Pb2CdUO8 (Pmmm), (111) surface | r²SCAN | surface energy σ 0.81 J/m2
Rb2Hg(HF2)F4 (C2/m, no. 12) | r²SCAN | me* along b 37 m0 | electron effective mass at 9° from the normal to the ab plane 37 m0
magnesium yttrium niobium oxide Mg2YNbO6 (R3, no. 146), in the unit cell of Mg2ScNbO6 | HSE | computed E_gap 5.41 eV
Y6C2OS3 (C2/m, no. 12) | r²SCAN | Fermi-level DOS projected onto Y 4d orbitals (per eV per Y atom) 0.44 | Fermi-level DOS projected onto C 2p orbitals (per eV per C atom) 0.079 | Fermi-level DOS projected onto O 2p orbitals (per eV per O atom) 0.037 | Fermi-level DOS projected onto S 3p orbitals (per eV per S atom) 0.057
Fe3Cu3Sb2As (P-6, no. 174) | r²SCAN (remark: not the ground state) | net spin moment 1.01 Bohr magnetons per atom
YAgSeS (R-3m) | r²SCAN | incompressibility 67 GPa
LiGaCr4S8 (F-43m) | r²SCAN | energy above the ground-state hull 0.0 meV per atom | cohesive energy 4.11 eV/atom | crystal density 3.57 g/cm^3
potassium iron sulfide K7Fe5S10 (C2/c, no. 15) | r2SCAN+rVV10 | volume per atom 25.0 Å³ per atom
Co2Ni6Zn (Immm) | GGA-PBEsol | ρel-ph (T = 300 K, lowest-resistivity direction) 3.03 micro-ohm cm | mean current spin polarization ⟨P⟩ (e-ph scattering only) 94 % | magnitude of the mean phonon-limited current spin polarization 94 % | highest spin polarisation of the phonon-limited conductivity along any direction 96 %
wurtzite beryllia (P63mc, no. 186), nearest-neighbor B(Be)–B(Be) pair | r²SCAN (remark: the host may rearrange around B_Be–B_Be(-4); B_Be–B_Be(-4) may not be converged) | metastable trap level Et − Ev (3-/4-) 6.90 eV
Ca5Pd6Sn intermetallic (Immm, no. 71) | r²SCAN | Pd–Sn nearest-neighbor distance 2.81 Å | Ca–Pd nearest-neighbor distance 2.92 Å
Ba5In2Sb (I4/mcm), 121Sb Mössbauer spectrum | r²SCAN | isomeric shift of Sb referred to InSb 1.01 mm/s | Mössbauer quadrupole coupling of antimony -1.39 mm/s | electric field gradient Vzz at Sb 3.17 ×10²¹ V/m² | EFG asymmetry parameter η at the Sb site 0.00
TiPd intermetallic (P4/mmm, no. 123) | GGA-PBEsol | density of states within about 0.2 eV of the Fermi energy 1.109 states/eV per atom | average band velocity magnitude at EF 3.895 10⁵ m/s
amorphous Sb20Te43Se37 | r2SCAN+rVV10 (remark: a learned potential made the glass; this method failed its lab check; its conductivities tend to be low) | thermal conductivity at 300 K from Allen-Feldman theory 0.151 W m-1 K-1 | thermal diffusivity α at 300 K 0.123 mm²/s
silver lithium rhodium hydride Ag2LiRhH6 (Fm-3m, no. 225) | GGA-PBEsol | electron band mass 0.74 m0
Pmmn Cu3Al(100) on R-3c ZnCO3(10-14) | r2SCAN+rVV10 (remark: this method failed a lab check: work of separation) | work of separation (WoS) 0.56 J/m2
CdCl2 (cadmium(II) chloride), sheet | BLYP | valence band maximum below the vacuum level 7.93 eV
MoPO5 (C2/c, no. 15), P = 4 GPa | MACE-MPA-0 (machine-learned potential) | volume per atom 12.2 Å³ per atom [experiment: MoPO5 (Cc) at ambient pressure: volume = 12.23 Å³/atom (300 K, diffraction)]
TmPd2In intermetallic (Fm-3m, no. 225) | r²SCAN | plasma frequency 6.24 eV | rms Fermi velocity ⟨v_F²⟩^(1/2) 7.84 ×10⁵ m/s | λ × ρ0 10.1 ×10⁻¹⁶ Ω m²
Zr2ZnGa (P4/mmm) | r²SCAN | C11 160 GPa | C12 72.9 GPa | C13 95.6 GPa | C33 153 GPa | C44 87.2 GPa | C66 0.8 GPa
CdZnSn2As4 (I-4), holes | HSE06+SOC | highest power factor normalised by the relaxation time at 300 K 7.9 ×10¹⁰ W/(m K² s) | highest power factor normalised by the relaxation time at 600 K 28 ×10¹⁰ W/(m K² s) | highest power factor normalised by the relaxation time at 900 K 54 ×10¹⁰ W/(m K² s)
Zr3Ta3AlIr intermetallic (R3, no. 146), superlattice, 1/1 stacking | vdW-DF-cx | computed E_gap 0.00 eV
CoNi5Ir6 intermetallic (Immm, no. 71) | r2SCAN+SOC | orbital contribution to the Co magnetic moment with spins oriented along the c axis 0.089 μ_B | m_orb(Co) for M ∥ a 0.068 μ_B
BaGdSi4N7 (P63mc, no. 186) | HSE | computed direct band gap 4.23 eV
FeRh2In (P4/mmm), -4.5% uniaxial strain along [100], other dimensions held | N12 | density of states within about 0.2 eV of the Fermi energy 0.900 states/eV per atom | average band velocity magnitude at EF 2.248 10⁵ m/s | spin polarization around the Fermi energy -72.97 % | largest atomic spin magnetic moment 2.972 μ_B | ΔE vs. the undeformed cell 22.77 meV per atom | uniaxial stress (+ tensile, − compressive) -10.95 GPa
BiScS3 (R3c), at 300 K | r²SCAN | median mean free path (MFP) of heat-conducting phonons 53 nm | κ-weighted median phonon speed 1.9 km/s | median τ of heat-carrying phonons 22 ps
C26H29NO6 (P1, no. 1) | r2SCAN+rVV10 | energy above the ground-state hull 175 meV per atom | cohesive energy 4.91 eV/atom | crystal density 1.45 g/cm^3
Sr3Ag2In7 intermetallic (R-3m, no. 166) | r²SCAN | imaginary dielectric function ε2 (interband only) at 0.5 eV 81 | imaginary dielectric function ε2 (interband only) at 0.75 eV 52 | imaginary dielectric function ε2 (interband only) at 1 eV 42 | imaginary dielectric function ε2 (interband only) at 1.25 eV 29 | imaginary dielectric function ε2 (interband only) at 1.5 eV 24 | imaginary dielectric function ε2 (interband only) at 2 eV 15
Cr (100) (Im-3m) grown on FeAs2 (101) (Pnnm) | r2SCAN+rVV10 | shortest interatomic distance across the interface 2.44 Å | interfacial dipole -1.00 eV
titanium selenide Ti2Se (P63/mmc, no. 194) | LDA | density of states within about 0.2 eV of the Fermi energy 0.587 states/eV per atom
ordered Hf0.5Zr0.5O2 (Pc, no. 7), nearest-neighbor O(i)–H(i) pair, ordered alloy structure | HSE | association energy (energy released on pairing) for H(i) (q = +1) + O(i) (q = 0) -> (H(i)-O(i)) (q = +1) 0.08 eV | association energy (energy released on pairing) for H(i) (q = +1) + O(i) (q = -2) -> (H(i)-O(i)) (q = -1) 0.76 eV | association energy (energy released on pairing) for H(i) (q = -1) + O(i) (q = -2) -> (H(i)-O(i)) (q = -3) 0.37 eV
Y2PdGeSi (C2/m, no. 12) | r²SCAN | volume per atom 20.3 Å³ per atom